DFT results

Crystal; Symmetry; Case; Method; Remark; Result; observed
Ba3FeN3; P63/m; -; r2SCAN meta-GGA; -; volume 22.6 Å³ per atom; -
Na₆Ru₃O₁₀; No. 1; -; r2SCAN meta-GGA; -; computed least direct gap 0.77 eV; -
layered alpha-lithium aluminate; -; -; r2SCAN meta-GGA; -; "hole self-trapping energy 0.73 eV; depth of the self-trapped hole's level 2.25 eV"; -
wurtzite magnesium telluride; -; substitutional P impurity at the Te site (P(Te)), under -0.75% of biaxial strain in the (0001) plane, 5.56% P; WC; doubtful; "net spin moment of the cell 0.232 μB; largest spin moment on one atom 0.075 μB"; -
rock-salt scandium monosulfide; -; at 2 GPa; DFT-LDA; -; volume 16.3 Å³ per atom; ScS (Fm-3m) at ambient pressure: volume = 17.23 Å³/atom (diffraction)
alpha-diplatinum silicide; -; -3% biaxial strain in the (001) plane; r2SCAN meta-GGA; without LO-TO splitting; highest zone-center phonon 355 cm⁻¹; -
A15 Mo3Si; Pm-3n; -; DFT (PBE); -; density of states within about 0.2 eV of the Fermi level 0.491 states/eV per atom; -
Li₂CaIr₂; No. 139; -; r2SCAN meta-GGA; -; "highest vibration at Γ, without the longitudinal shift 476 cm⁻¹; lowest optical vibration -60 cm⁻¹"; -
antifluorite K2Se; Fm-3m; -; vdW-DF-C09; -; volume 36.5 Å³ per atom; volume = 37.69 Å³/atom (diffraction)
CrVWO₆; No. 102; transition: Néel; PBE force theorem, mean field; -; mean-field Néel temperature by the force theorem 232 K; -
zinc-blende BeSe; F-43m; -; PET-OMAD-S (machine-learned potential); -; "mean lattice thermal conductivity at 300 K 107.4 W/(m K); mean lattice thermal conductivity at 300 K with a single isotope of each element 235.0 W/(m K)"; -
sodium telluride; No. 225; at 6 GPa; DFT (PBEsol); -; "lowest optical phonon at the zone centre (negative if imaginary) 195.4 cm⁻¹; mean lattice thermal conductivity at 300 K 7.583 W/(m K); mean lattice thermal conductivity at 300 K with a single isotope of each element 7.761 W/(m K)"; -
Zr₂Ga; No. 194; -; r2SCAN meta-GGA; -; formation energy -0.49 eV per atom; Zr2Ga (I4/mcm): formation enthalpy = -160 kJ/mol, or -0.553 eV per atom (by direct synthesis calorimetry)
ZrIrSi₂; No. 31; -; PET-MAD-S 1.6 (machine-learned potential); -; bulk modulus 169 GPa; -
Cs₃₄Sr₇S₂₄; No. 1; -; HSE06 hybrid DFT; -; computed least direct gap 2.93 eV; -
NiCuAl; No. 156; -; DFT (PBEsol); -; formation energy -0.14 eV per atom; -